Calculated properties

CsCl-type ThTe by r²SCAN+rVV10 → dNN(Th–Te) 3.33 Å
AlCr5Se8 (space group F-43m), (311) surface, ending in Cr (out of 3 Cr) over 2 Se (out of 3 Se) and Cr, from the bulk band edges by r2SCAN meta-GGA → surface ionisation energy 4.54 eV
Sr3NiPtO6 (space group R-3c) by r²SCAN+U → Ni local moment 1.70 μ_B, O local moment 0.04 μ_B
KNb3O8 (space group Cmcm), at 300 K by r2SCAN meta-GGA → frequency at which the normalised accumulated lattice thermal conductivity reaches 50% 73 cm-1, frequency at which the normalised accumulated lattice thermal conductivity reaches 90% 363 cm-1
amorphous As19Se81 by r²SCAN with HSE06's shift (remark: a learned potential made the glass) → optical constant n at 1550 nm 2.748
ilmenite-type MgGeO3 (space group R-3), +1.5% biaxial strain in the (10-10) plane by MACE-MPA-0+D3(BJ) (machine-learned potential) → softest optical mode frequency at q = 0 (negative if unstable) 183.7 cm-1
orthorhombic Y2TiO5 by r²SCAN + SOC → spin splitting of the valence band 0.00 meV, linear-in-k valence-band spin-splitting parameter 0.00 eV Å, SOC-induced conduction-band spin splitting 0.00 meV, conduction-band spin-splitting constant α 0.00 eV Å
In5As3Se3 (space group Pmm2), at 600 K by r²SCAN+rVV10 → intragrain lattice thermal conductivity along a for a grain size of 100 nm 1.6 W/(m K), κL along b in a single 100 nm grain 0.72 W/(m K), lattice thermal conductivity κL of an individual 100 nm crystallite along the c axis 0.88 W/(m K)
Fe2TaSn (space group Fm-3m) by r2SCAN meta-GGA → unscreened plasma energy of the conduction electrons 3.62 eV, energy of the lowest-lying plasmon 19.18 eV, solar absorptance αs (opaque) 48 %, visible light transmittance of a 10 nm film 25 %, ⟨ε2^inter⟩ (800–2500 nm) 23
Nb2Cr4Al3C3 (space group C2/c) by r2SCAN meta-GGA → average Bader charge of Nb 1.27 e, average Bader charge of Cr 0.46 e, average Bader charge of Al 0.17 e, average Bader charge of C -1.63 e
TiMoSi2C4 (space group P3m1) by PET-OMat-S (machine-learned potential) → softest optical mode frequency at q = 0 (negative if unstable) 83.97 cm-1
Ba3SnAs4 (space group Pnma) by r²SCAN+rVV10 shifted to the HSE06 gap → static refractive index n(0) 3.50, electronic part of the relative permittivity (εel) 12.2, real refractive index (589 nm) 3.45, Δn (long-wavelength limit) 0.656, Δn at 589 nm 1.379, direct absorption onset at α = 1 μm⁻¹ 1.22 eV
Zn4TaNbN6 (space group Cm) by AM05 → electron band mass 0.72 m₀
C15H8BrCl2FO (space group Pc) by r²SCAN+rVV10 → absolute value of eQV_zz/h at the bromine nucleus 578 MHz, maximum bromine nuclear quadrupole resonance (NQR) frequency 290 MHz, principal component of the electric field gradient at the fluorine site 27.9 ×10²¹ V/m², fluorine electric field gradient (EFG) asymmetry parameter 0.19
Cs2CoS2 (space group Ibam) by r²SCAN+rVV10 → vibrational Helmholtz free energy at 50 K 24 meV atom⁻¹, vibrational Helmholtz free energy at 100 K 17 meV atom⁻¹, vibrational Helmholtz free energy at 200 K -10 meV atom⁻¹, vibrational Helmholtz free energy at 298 K -48 meV atom⁻¹, vibrational Helmholtz free energy at 600 K -208 meV atom⁻¹, vibrational Helmholtz free energy at 1000 K -480 meV atom⁻¹
Y4Al4O11 (space group P1), electrons by HSE06 + SOC → thermopower at 300 K for a doping level of 1e+18 cm⁻³ -611 μV K⁻¹, thermopower at 300 K for a doping level of 1e+19 cm⁻³ -413 μV K⁻¹, thermopower at 300 K for a doping level of 1e+20 cm⁻³ -220 μV K⁻¹, thermopower at 300 K for a doping level of 1e+21 cm⁻³ -75 μV K⁻¹
MoFeB (space group Pnma) by r2SCAN meta-GGA (remark: metallic, and in good metals electrons carry most of the heat) → bulk-to-shear modulus ratio 1.60, longitudinal wave velocity 7.53 km s⁻¹, transverse speed of sound 4.40 km s⁻¹, mean sound velocity vm 4.88 km s⁻¹, θD 664 K, minimum lattice thermal conductivity κ_min 1.9 W/(m K)
Cu2HgPbS4 (space group I-42m) by HSE06 hybrid DFT → volume 22.3 Å^3/atom
RbCdHfF7 (space group Cmcm) by HSE06 hybrid DFT → calculated electronic band gap 7.44 eV
Sc2Mg3Zn2 (space group Cmmm) by r2SCAN meta-GGA → average scandium spin moment with its induced spin polarisation included 0.53 μ_B
BiGaTeO6 (space group P312) by RS-DDH → calculated lowest direct band-gap energy E_dir 4.212 eV; vs expt.: band gap 3.49 eV (298 K, UV-vis diffuse reflectance)
ScGaN2 (space group P3m1), -3% uniaxial strain along [1-100] by GLLB-SC → calculated lowest direct band-gap energy E_dir 3.737 eV
RbAmS2 (space group R-3m) by r²SCAN+rVV10 → density of states at the Fermi level with spin-orbit coupling 0.59 per eV per atom
CoPt7Ge4 (space group Pm) by GGA-PBEsol → density of states N(E) averaged over approximately EF ± 0.4 eV 0.392 states/eV per atom